First-principles data

r²SCAN+rVV10 predicts that 1L TiS₃/Rh (111) (remark: the sheet didn't stay whole) has a work of adhesion W_adh for rigid separation of 2.853 J/m2, an equilibrium interlayer distance deq of 2.158 Å, a contact work function of 5.261 eV and a change in vacuum level upon adsorption of the 2D material of -0.289 eV. HSE06, as a correction to r²SCAN+rVV10 predicts that a (101̄2)-oriented surface of Ba₃BO₃As (space group P6₃/mmc) (remark: about 0.8 eV more on a face of like energy) has a surface IP (HSE06) of 2.29 eV and an E_vac − EC (HSE06) of 0.04 eV. r²SCAN + spin-orbit coupling predicts that electrons in BaSrS2 (space group R-3m) has a Seebeck coefficient α for a doping density of 1e+18/cm³ at 900 K of -645 μV K⁻¹, a Seebeck coefficient α for a doping density of 1e+19/cm³ at 900 K of -447 μV K⁻¹, a Seebeck coefficient α for a doping density of 1e+20/cm³ at 900 K of -253 μV K⁻¹ and a Seebeck coefficient α for a doping density of 1e+21/cm³ at 900 K of -93 μV K⁻¹. rSCAN predicts that pyrite-type MgTe₂ has a mean atomic volume of 29.6 Å3/atom. When it is measured, the volume is 28.89 Å³/atom (diffraction).